{"formula": "CsAlO2", "sg": "Fd-3m", "xc": "r2SCAN", "ρ [g/cm³]": 4.75, "ΔE vs. competing phases [meV atom⁻¹]": -175, "cohesive energy Ec [eV/atom]": 5.26}
{"formula": "orthorhombic MoTiGe2Si2", "sg": "F222", "xc": "r2SCAN", "polycrystalline longitudinal elastic wave velocity vl [km s⁻¹]": 6.799, "transverse sound velocity vt of the polycrystalline aggregate [km s⁻¹]": 4.103, "Debye temperature from elastic wave velocities [K]": 552.8}
{"formula": "trigonal GeICl", "sg": "P3m1", "xc": "r2SCAN+D4", "formation enthalpy [eV/atom]": -0.6}
{"formula": "cubic spinel CdIn2O4", "xc": "PBEsol", "remark": "doubtful", "static dielectric constant ε0": 11}
{"formula": "tetragonal Li6TlGe", "sg": "P4/mmm", "xc": "r2SCAN", "formation enthalpy [eV/atom]": -0.3}
{"formula": "MgNiO2", "sg": "Fd-3m", "xc": "r2SCAN+U", "formation enthalpy [eV/atom]": -2.1}
{"formula": "monoclinic KTiTaO5", "sg": "C2/m", "xc": "r2SCAN", "ρ [g/cm³]": 5.06, "cohesive energy Ec [eV/atom]": 6.52}
{"formula": "LiSbS2", "sg": "C2/c", "xc": "r2SCAN+rVV10", "magnetization M [Bohr magnetons per atom]": 0.0}
{"formula": "monoclinic ordered Ge0.75Si0.25", "sg": "C2/m", "case": "+2% uniaxial strain along [001]", "xc": "HSE06", "calculated Eg^dir [eV]": 0.825}
{"formula": "PbTiO3", "sg": "R3m", "xc": "r2SCAN+rVV10", "wavenumber of the lowest optical phonon at the Γ point [cm⁻¹]": 55, "highest Γ-point phonon frequency including LO–TO splitting [cm⁻¹]": 719}
{"formula": "GaAs, doped with 10^19.08 cm⁻³ Be, grown at 880 °C with anion share 0.53 and 10^−1 bar of hydrogen, annealed at 550 °C", "xc": "HSE (33% exact exchange) defect and phase energies in mass action", "supersaturation (μ − μ_sat) [eV]": -0.518}
{"formula": "tetragonal VMoC", "sg": "I-4m2", "xc": "PBEsol", "remark": "without LO-TO splitting", "top zone-centre optical mode [cm⁻¹]": 800}
{"formula": "CuHCl2F", "sg": "Pnma", "xc": "PBEsol", "magnetization M [Bohr magnetons per atom]": 0.0}
{"formula": "monoclinic Ag5(HF2)2F8", "sg": "C2/m", "xc": "r2SCAN", "ρ [g/cm³]": 5.20, "ΔE vs. competing phases [meV atom⁻¹]": 46, "cohesive energy Ec [eV/atom]": 2.91}
{"formula": "half-Heusler TiNiSn", "sg": "F-43m", "observed": "volume = 17.44 Å³/atom (diffraction)", "xc": "r2SCAN", "cell volume per atom [Å³/atom]": 17}
{"formula": "CaSnSiS4", "sg": "Pnma", "xc": "r2SCAN+rVV10", "ΔE vs. competing phases [meV atom⁻¹]": 41, "cohesive energy Ec [eV/atom]": 4.42}
{"formula": "2H-SiC", "case": "(10-10) face, 10.7 Å film, hydrogen-capped", "xc": "PBE0@PBE", "valence band maximum below the vacuum level [eV]": 5.9}
{"formula": "monoclinic Na2SnO3", "sg": "C2/m", "xc": "r2SCAN+rVV10", "magnetization M [Bohr magnetons per atom]": 0.0}
{"formula": "hexagonal Sr3CuAl5", "sg": "P-62m", "xc": "r2SCAN", "maximum magnetic moment on an individual atom [Bohr magnetons]": 0.08, "μ_0M_s [T]": 0.00, "spin polarization ratio at the Fermi energy (absolute value) [%]": 0.0, "E(lowest non-FM order) − E(FM) [meV per magnetic atom]": -9}
{"formula": "LiZn2", "sg": "I41/amd", "xc": "r2SCAN, from the optical spectrum", "Drude plasma energy ħω_p [eV]": 7.55}
{"formula": "tetragonal WGeSi", "sg": "I4mm", "case": "Ga incorporated on the Ge sublattice, 1 in 9", "xc": "PBEsol", "cell parameter a [angstrom]": 3.254, "c [angstrom]": 8.035, "average bond length at the dopant site (10 nearest neighbors) [angstrom]": 2.675, "per-atom volume change ΔV/V0 [%]": 0.062}
{"formula": "tetragonal MoSiO4", "sg": "I4_1/amd", "case": "no spin", "xc": "r2SCAN", "ρ [g/cm³]": 5.04, "cohesive energy Ec [eV/atom]": 5.79, "Fermi-level density of states [per eV per atom]": 0.42}
{"formula": "alpha-LiFeO2-type LiInO2", "xc": "r2SCAN+rVV10", "cell volume per atom [Å³/atom]": 11}
{"formula": "orthorhombic BaCaSi", "sg": "Pnma", "case": "gap: own, wavelength: 589, thickness: 500", "xc": "r2SCAN with independent particles and LAK's gap, at long wavelengths", "independent-particle refractive index in the long-wavelength limit": 3.74, "IPA birefringence Δn(0) in the static limit": 0.127}
{"formula": "LaOF", "sg": "R-3m", "case": "on the lattice of YOF", "xc": "PBEsol", "calculated Eg^dir [eV]": 4.351}
{"formula": "perovskite KZnF3", "sg": "Pm-3m", "xc": "PBEsol", "formation enthalpy [eV/atom]": -2.6}
{"formula": "orthorhombic LiMgN", "observed": "LiMgN (alloy, Fm-3m): band gap = 3.2 eV (photoacoustic spectroscopy)", "xc": "HSE06", "calculated band gap [eV]": 3.5}
{"formula": "sodium-doped SnS with a dopant concentration of 10^18 cm⁻³, annealed at 275 °C after growth at 500 °C, an anion share of 1 and a hydrogen partial pressure of 10^−2.5 bar", "xc": "VASP (PBEsol)", "remark": "hydrogen from H2 or its compound with the anion, whichever gives it the lower chemical potential; an upper limit", "base-10 logarithm of the compensating charge per cubic centimeter": 12}
{"formula": "tetragonal TiVIn2", "sg": "P4/mmm", "xc": "r2SCAN", "ρ [g/cm³]": 7.28, "ΔE vs. competing phases [meV atom⁻¹]": 50, "cohesive energy Ec [eV/atom]": 3.68, "Fermi-level density of states [per eV per atom]": 0.55}
{"formula": "rhombohedral UTeO6", "sg": "R-3", "xc": "HSE06+D3", "calculated band gap [eV]": 3.2}
{"formula": "monoclinic PtGeSb", "sg": "P2_1/c", "case": "temperature: 300", "xc": "Boltzmann equation in PET-MAD, on a structure that the potential relaxed and DFT didn't", "coherence fraction κC/κL at 300 K (MLIP, BTE) [%]": 1, "relative contribution of four-phonon processes to the scattering of heat-carrying modes at 300 K, from the Boltzmann transport equation with a machine-learned potential [%]": 4, "Λ50 at 300 K (phonon BTE, MLIP) [nm]": 68.4}
{"formula": "trigonal Ti2PtAl", "sg": "P3m1", "xc": "r2SCAN", "ρ [g/cm³]": 8.229, "mean NN distance [angstrom]": 2.699, "cell parameter a [angstrom]": 2.913, "c [angstrom]": 8.724, "⟨dNN⟩ (Pt site, 12-fold coordination) [angstrom]": 2.802}